In the laboratory, CoBe (CsCl type (B2), Pm-3m, 2 atoms per cell) shows a conventional cell volume of 17.8 Å³. According to lab measurements, MgCr2O4 (spinel, Fd-3m, Z = 8, quenched from 1300 C) has a conventional cell volume of 576.1 Å³. According to lab measurements, LiCu2Sn (ReB3 type superstructure, P63/mmc, Z = 2, X-ray powder diffraction) has a conventional cell volume of 122.5 Å³. In the laboratory, SiC (4H, P63mc, 8 atoms per cell, 298 K) shows a conventional cell volume of 82.82 Å³. According to lab measurements, Al2Si2H4O9 (Cc, 68 atoms per cell, diffraction) has a conventional cell volume of 657.6 Å³. In the laboratory, Ce3Al (α, hexagonal, P63/mmc, Z = 2) shows a conventional cell volume of 234 Å³. According to lab measurements, CdAl2Te4 (defect chalcopyrite, I-4, Z = 2, 298 K, structure uncertain) has a conventional cell volume of 441.2 Å³. According to lab measurements, C10H14CoN4O8 (P-1, Z = 1, 100 K, diffraction) has a conventional cell volume of 351 Å³. According to lab measurements, Ac2O3 (hexagonal La2O3 type, P-3m1, 5 atoms per cell, X-ray diffraction) has a conventional cell volume of 90.23 Å³. In the laboratory, TiB2 (P6/mmm, 3 atoms per cell, diffraction) shows a conventional cell volume of 25.66 Å³. In the laboratory, InTe (TlSe type, I4/mcm, 16 atoms per cell) shows a conventional cell volume of 507.9 Å³. According to lab measurements, Hg2I2 (tetragonal, I4/mmm, 8 atoms per cell) has a conventional cell volume of 281 Å³. According to lab measurements, Mo (bcc, Im-3m, 2 atoms per cell) has a conventional cell volume of 31.11 Å³. In the laboratory, Al6(BO3)5F3 (jeremejevite, P63/m, 58 atoms per cell) shows a conventional cell volume of 519 Å³. According to lab measurements, Ba7Sc6Al2O19 (P63/mmc, 68 atoms per cell, diffraction) has a conventional cell volume of 1029 Å³. In the laboratory, CsZnF3 (6H, P63/mmc, Z = 6, X-ray diffraction) shows a conventional cell volume of 471.2 Å³.